Simulation summary

Task: estimate the r2SCAN+U result for KGdCuO3 (potassium gadolinium copper oxide) in C2/m, #12.
Answer: magnetic moment 0.0 μB/atom

Q: What does r2SCAN give for La4PtCTe2 in R-3m, #166?
A: The magnetic moment is 0.0 μB/atom.

Q: What does r2SCAN give for Ba4Sc3O10 (barium scandium oxide) in I4/mmm, #139 (remark: the magnetic order is undecided)?
A: The magnetic moment is 0.2 μB/atom.

Task: estimate the LDA result for the Co-Pd compound Co3Pd5 in P4/mmm, #123 (+3% biaxial strain in the (001) plane, other dimensions held).
Answer: magnetic moment 0.9 μB/atom

As measured, CoPt (P4/mmm) has a net moment of 1.2 μB/atom.
Q: What does BEEF-vdW give for L10 CoPt in P4/mmm?
A: The magnetic moment is 1.1 μB/atom.

Task: estimate the r2SCAN+U result for BiFeVO5 (bismuth iron vanadium oxide) in P-1, #2.
Answer: magnetic moment 0.0 μB/atom

Task: estimate the HSE06 result for Pb2ThZrO6 in Pmma.
Answer: magnetic moment 0.0 μB/atom

Q: What does r2SCAN give for Mn2InGe in I4mm?
A: The magnetic moment is 1.7 μB/atom.

Task: estimate the r2SCAN result for LaAgAlTaO6 in F-43m, #216.
Answer: magnetic moment 0.0 μB/atom

Task: estimate the r2SCAN result for MoFeIr2 in I4/mmm.
Answer: magnetic moment 0.7 μB/atom

Task: estimate the r2SCAN result for the Ca-Ni-Zn-Ga compound Ca2Ni4ZnGa3 in P-4m2, #115.
Answer: magnetic moment 0.1 μB/atom

Q: What does r2SCAN give for MnFeGe in Pmmn (+0.8% biaxial strain in the (001) plane)?
A: The magnetic moment is 1.9 μB/atom.